formula, space group, system, measured, method, remark, result
c-BN, -, -, "linear thermal expansion coefficient 1.15 10⁻⁶/K (300 K, handbook value), heat capacity 16 J/(mol K) (zincblende); BN (phase not stated): standard entropy 3.54 cal/(mol K) (298 K)", DFT (PBEsol), -, mean coefficient of linear thermal expansion at T = 300 K 1.626 ppm/°C; mean Gruneisen parameter ⟨γ⟩ (300 K) 0.826; CP(T = 300 K) 16.216 J/(mol K); absolute entropy at 298.15 K 6.618 J/(mol K)
C2 Ta1 Ti1, P4/mmm, -, -, DFT (PBEsol), -, mean coefficient of linear thermal expansion at T = 300 K 5.267 ppm/°C; mean Gruneisen parameter ⟨γ⟩ (300 K) 1.722; CP(T = 300 K) 72.04 J/(mol K); absolute entropy at 298.15 K 64.48 J/(mol K)
villiaumite (NaF), -, -, "linear thermal expansion coefficient 31.7 10⁻⁶/K (300 K), Grüneisen parameter 1.72 (298.15 K, thermodynamic), heat capacity 46.8 J/(mol K) (298 K), standard entropy 51.3 J/(mol K) (villiaumite)", DFT (PBEsol), -, mean coefficient of linear thermal expansion at T = 300 K 31.84 ppm/°C; mean Gruneisen parameter ⟨γ⟩ (300 K) 1.571; CP(T = 300 K) 47.20 J/(mol K); absolute entropy at 298.15 K 51.32 J/(mol K)
wurtzite ZnTe, -, -, "ZnTe (F-43m): linear thermal expansion coefficient 8 10⁻⁶/K (300 K), linear thermal expansion coefficient 8.2 10⁻⁶/K (300 K), standard entropy 79.496 J/(mol K); ZnTe (cubic, F-43m): linear thermal expansion coefficient 8.29 10⁻⁶/K (300 K); ZnTe (sphalerite, F-43m): heat capacity 51 J/(mol K) (298 K); ZnTe (zincblende, F-43m): Grüneisen parameter 0.07 (low-temperature limit, from thermal expansion)", DFT (PBEsol), -, mean coefficient of linear thermal expansion at T = 300 K 7.958 ppm/°C; linear thermal expansivity normal to the c-axis at 300 K 7.872 ppm/°C; linear expansion coefficient α∥c at 300 K 8.129 ppm/°C; mean Gruneisen parameter ⟨γ⟩ (300 K) 0.838; CP(T = 300 K) 48.36 J/(mol K); absolute entropy at 298.15 K 82.26 J/(mol K)
Mg2 Sb2 Sr1, C2/m, -, -, PET-OMAD-S (machine-learned potential), -, mean coefficient of linear thermal expansion at T = 300 K 16.32 ppm/°C; mean Gruneisen parameter ⟨γ⟩ (300 K) 1.403; CP(T = 300 K) 121.45 J/(mol K); absolute entropy at 298.15 K 191.50 J/(mol K)
zinc blende AlP, F-43m, -, "linear thermal expansion coefficient 4.5 10⁻⁶/K (300 K), heat capacity 42.04 J/(mol K) (298.15 K), standard entropy 47.3 J/(mol K) (zincblende, 298.15 K)", DFT (PBEsol), -, mean coefficient of linear thermal expansion at T = 300 K 2.849 ppm/°C; mean Gruneisen parameter ⟨γ⟩ (300 K) 0.444; CP(T = 300 K) 41.30 J/(mol K); absolute entropy at 298.15 K 42.52 J/(mol K)
Ca1 Ga1 Ge1 H1, P3m1, -, -, PET-OMAD-S (machine-learned potential), -, mean coefficient of linear thermal expansion at T = 300 K 23.20 ppm/°C; mean Gruneisen parameter ⟨γ⟩ (300 K) 1.807; CP(T = 300 K) 81.08 J/(mol K); absolute entropy at 298.15 K 110.84 J/(mol K)
ordered Mg0.75Zn0.25O, Cm, -, -, DFT (PBEsol), -, mean coefficient of linear thermal expansion at T = 300 K 4.532 ppm/°C; mean Gruneisen parameter ⟨γ⟩ (300 K) 0.642; CP(T = 300 K) 37.54 J/(mol K); absolute entropy at 298.15 K 33.98 J/(mol K)
C3 N1 Ti4, Pm-3m, -, -, PET-OMAD-S (machine-learned potential), -, mean coefficient of linear thermal expansion at T = 300 K 5.565 ppm/°C; mean Gruneisen parameter ⟨γ⟩ (300 K) 1.476; CP(T = 300 K) 139.92 J/(mol K); absolute entropy at 298.15 K 104.00 J/(mol K)
antiperovskite Sr3PbO, Pm-3m, -, -, DFT (PBEsol), -, mean coefficient of linear thermal expansion at T = 300 K 16.20 ppm/°C; mean Gruneisen parameter ⟨γ⟩ (300 K) 1.530; CP(T = 300 K) 121.75 J/(mol K); absolute entropy at 298.15 K 204.25 J/(mol K)
ordered Sr0.5Ca0.5Te, P4/mmm, -, -, PET-OMAD-S (machine-learned potential), -, mean coefficient of linear thermal expansion at T = 300 K 13.23 ppm/°C; mean Gruneisen parameter ⟨γ⟩ (300 K) 1.264; CP(T = 300 K) 49.40 J/(mol K); absolute entropy at 298.15 K 87.26 J/(mol K)
B2 MgAg, Pm-3m, -, "linear thermal expansion coefficient 21 10⁻⁶/K (293 K), heat capacity 50.2 J/(mol K) (298 K)", DFT-LDA, -, mean coefficient of linear thermal expansion at T = 300 K 19.19 ppm/°C; mean Gruneisen parameter ⟨γ⟩ (300 K) 2.050; CP(T = 300 K) 49.12 J/(mol K); absolute entropy at 298.15 K 73.90 J/(mol K)
rock salt PbTe, Fm-3m, -, "linear thermal expansion coefficient 19.8 10⁻⁶/K (300 K), Grüneisen parameter 2 (approximate value), heat capacity 50.5 J/(mol K) (298 K), standard entropy 110 J/(mol K) (298 K)", DFT (PBEsol), -, mean coefficient of linear thermal expansion at T = 300 K 18.71 ppm/°C; mean Gruneisen parameter ⟨γ⟩ (300 K) 2.087; CP(T = 300 K) 51.10 J/(mol K); absolute entropy at 298.15 K 109.04 J/(mol K)
H1 Li1, Fm-3m, -, "linear thermal expansion coefficient 47.5 10⁻⁶/K (polycrystal, 300 to 644 K, mean, pressed rods, dilatometry), heat capacity 27.9 J/(mol K) (298.15 K), standard entropy 20 J/(mol K) (298.15 K, evaluated compilation)", DFT (PBE), doubtful, mean coefficient of linear thermal expansion at T = 300 K 30.39 ppm/°C; mean Gruneisen parameter ⟨γ⟩ (300 K) 1.164; CP(T = 300 K) 28.24 J/(mol K); absolute entropy at 298.15 K 19.032 J/(mol K)
rock salt KF, -, at 15 GPa, "KF (Fm-3m) at ambient pressure: Grüneisen parameter 1.45 (298 K, thermal expansion), heat capacity 49.04 J/(mol K) (298 K), standard entropy 66.6 J/(mol K) (298 K); KF (cubic, Fm-3m) at ambient pressure: linear thermal expansion coefficient 31.4 10⁻⁶/K", PET-OMAD-S (machine-learned potential), -, mean coefficient of linear thermal expansion at T = 300 K 5.515 ppm/°C; mean Gruneisen parameter ⟨γ⟩ (300 K) 0.638; CP(T = 300 K) 44.60 J/(mol K); absolute entropy at 298.15 K 52.86 J/(mol K)
LiF, Fm-3m, -, "linear thermal expansion coefficient 37 10⁻⁶/K (273 to 373 K), Grüneisen parameter 1.6 (rock salt, single crystal, 300 K, from expansion, bulk modulus and heat capacity), heat capacity 42 J/(mol K) (single crystal, at 273 or 293 K), standard entropy 35.9 J/(mol K) (cubic, 298 K)", DFT (PBE), -, mean coefficient of linear thermal expansion at T = 300 K 34.05 ppm/°C; mean Gruneisen parameter ⟨γ⟩ (300 K) 1.749; CP(T = 300 K) 43.18 J/(mol K); absolute entropy at 298.15 K 36.96 J/(mol K)